HSE06 predicts that the (001) surface of SrZrO3 (C2/c) (5.5 Å film) has a calculated smallest direct gap of 4.806 eV.
HISS gives CH7P7O4 (No. 7) (under biaxial strain of +2% in the (100) plane) a calculated smallest direct gap of 2.516 eV and a directionally averaged hole effective mass (harmonic mean) of 1.702 m_0.
HSE06 predicts that TaCu3S2Te2 (No. 35) has a calculated smallest direct gap of 2.472 eV.
ωB97X predicts that GaMgLiO3 (No. 44) has a calculated smallest direct gap of 10.62 eV.
LDA gives XeF4 (No. 87) ([001]–[110] shear strain: +4.5%) a calculated smallest direct gap of 3.510 eV.
mBJ gives wurtzite ZnTe (under biaxial strain of -2.4% in the (10-10) plane) a calculated smallest direct gap of 2.241 eV. As measured, ZnTe (P63mc) has a band gap of 2.3 eV (nanostructure, micro-photoluminescence of single nanowires at room temperature).
HSE06 gives pyrite-type SiN2 (-1.2% strain applied along the [001] axis) a calculated smallest direct gap of 7.422 eV, an E_strained − E_unstrained of 2.623 meV per atom and a uniaxial stress (tension positive) of -9.691 GPa.
r2SCAN+rVV10 gives Ga2Cd2S5 (No. 164) (in the unit cell of Mg2Ga2S5) a calculated smallest direct gap of 1.144 eV.
evGW@r2SCAN gives SnZnAsP (No. 24) (under uniaxial strain of +3.6% in the [100] direction, other dimensions fixed) a calculated smallest direct gap of 0.895 eV.
DD-PBE0 gives NaInS2 (R3m) a calculated smallest direct gap of 3.044 eV.
WC gives ZrSe2 (No. 166) a calculated smallest direct gap of 1.039 eV. When ZrSe2 (P-3m1) is measured, the smallest direct gap is 1.61 eV.
PBE0 predicts that Sn4Ge4SeSTe6 (No. 6) has a calculated smallest direct gap of 1.231 eV.
HISS gives CdS (P63mc) a calculated smallest direct gap of 2.573 eV. In the lab, CdS (sphalerite, F-43m) shows a band gap of 2.42 eV (298 K).
HSE06 gives PbZn2SiN4 (No. 6) a calculated smallest direct gap of 0.385 eV.
HSE06 predicts that BeTl2SnTe4 (Fmm2) has a calculated smallest direct gap of 0.695 eV.
HSE06 gives SnK2BaS2Se2 (No. 5) a calculated smallest direct gap of 3.047 eV.
sX-LDA predicts that Y2CdSiO6 (No. 148) has a calculated smallest direct gap of 5.373 eV.
SCAN0 predicts that BaNaAs (No. 216) has a calculated smallest direct gap of 3.005 eV.
HSE06 gives Ge5SSe3Te (No. 160) (under biaxial strain of -1% in the (0001) plane) a calculated smallest direct gap of 0.841 eV, an E_strained − E_unstrained of 1.431 meV per atom and a half-trace of the in-plane stress tensor (compression negative) of -0.978 GPa.
optB88-vdW gives La4N2O3 (No. 12) a calculated smallest direct gap of 1.832 eV.
HSEsol gives TaBi2NaO6 (No. 146) (+3% biaxial strain in (10-10), no Poisson relaxation) a calculated smallest direct gap of 4.319 eV.
HSE06+D3 predicts that F (No. 69) (at 4 GPa) has a calculated smallest direct gap of 5.423 eV.
DD-RSH-CAM gives TaKO3 (No. 221) a calculated smallest direct gap of 4.962 eV. In the lab, TaKO3 (Pm-3m) shows a smallest direct gap of 4.35 eV (single crystal, spectroscopic ellipsometry).
r2SCAN+D3(BJ) gives Sb2Se2Te (No. 160) ([11-20]–[1-100] shear strain: +2.25%) a calculated smallest direct gap of 0.507 eV.